Simulation summary

Within GGA-PBE, EuIrGe (space group Pnma) is found to have a crystal density of 11.50 g/cm3, an energy relative to competing phases of 12 meV/atom, an atomization energy per atom of 5.00 eV per atom and a N(EF) of 1.35 per eV per atom. Within derived from HSE06 and from r2SCAN's bands fitted to HSE06's (with spin-orbit coupling), BaMgCdAs2 (space group P3m1) (temperature: 300, bands: hse06, carriers: electrons, doping: 19) is found to have a calculated SOC-corrected band gap of 1.17 eV. Within SCAN, AgCuAl (space group Imm2) (remark: doubtful: it includes the strain energy of another functional's geometry) is found to have a formation energy per atom of -0.18 eV per atom. Within GGA-PBEsol, TiWAlC (space group P-6m2) is found to have a softest optical mode frequency at q = 0 (negative if unstable) of 68.28 1/cm, a basal-plane ρe-ph at 300 K of 33.87 μΩ·cm, a c-axis resistivity due to electron-phonon scattering at 300 K of 67.93 μΩ·cm and an electronic mean free path at T = 300 K of 3.686 nm. An atomically thin sheet of CuSe (space group Pmmn) (1 layer) was studied in PBE+D3(BJ), where its cleaving energy equals 0.60 J m-2. rock-salt ZrC (space group Fm-3m) was studied in GGA-PBEsol, where its density of states N(E) averaged over approximately EF ± 0.2 eV equals 0.153 states/eV per atom, its mean Fermi velocity ⟨vF⟩ equals 5.633 10⁵ m/s, its direction-averaged ωp equals 3.193 eV and its ⟨ρλ⟩ (orientational average) equals 31.21 10⁻¹⁶ Ω m². In experiments on unstrained SiC (6-layer polytype, P63mc), the volume is 10.36 Å³/atom (diffraction). moissanite-6H (SiC) (+1.5% uniaxial strain along [0001]) was studied in GGA-PBEsol, where its atomic volume equals 10.5 Å³/atom. Within r2SCAN+rVV10, Cs2Hg3Po4 (space group C222) is found to have a formation energy per atom of -0.46 eV per atom. In2GaAlO6 (space group P-6m2) (-1.6% uniaxial strain along [0001]) was studied in MACE-MPA-0+D3(BJ) (machine-learned potential), where its energy difference ΔE with respect to the unstrained lattice equals 1.932 meV/atom and its applied uniaxial stress (σ > 0 for tension) equals -3.369 GPa. Nb7MoC8 (space group Fm-3m) was studied in r²SCAN, where its crystal density equals 7.85 g/cm3, its energy relative to competing phases equals 40 meV/atom, its atomization energy per atom equals 7.51 eV per atom and its N(EF) equals 0.34 per eV per atom. TiMoTc2 (space group Fm-3m) was studied in phonons alone in r2SCAN, at 300 K, where its r2SCAN electron mean free path at 300 K equals 22.7 nm. Within GGA-PBE, Na2SO4 (space group Cmcm) is found to have a calculated minimum direct band gap of 5.14 eV. Within r²SCAN, Cs2CdTiSe4 (space group Fddd) is found to have a calculated E_gap of 2.33 eV. Within optB86b-vdW, TaTe (space group P63/m) is found to have a net magnetization of 0.00 μB per atom. Within r2SCAN+rVV10, LiSnBr3 (space group R3c) is found to have a crystal density of 4.22 g/cm3 and an atomization energy per atom of 3.08 eV per atom. ordered Sc0.5Ga0.5N (space group R-3m) (on the lattice of ScInN2) was studied in DFT-LDA, where its elastic constant C11 equals 294.4 GPa, its elastic constant C12 equals 68.99 GPa, its elastic constant C13 equals 21.32 GPa, its elastic constant C33 equals 319.8 GPa and its elastic constant C44 equals 39.10 GPa.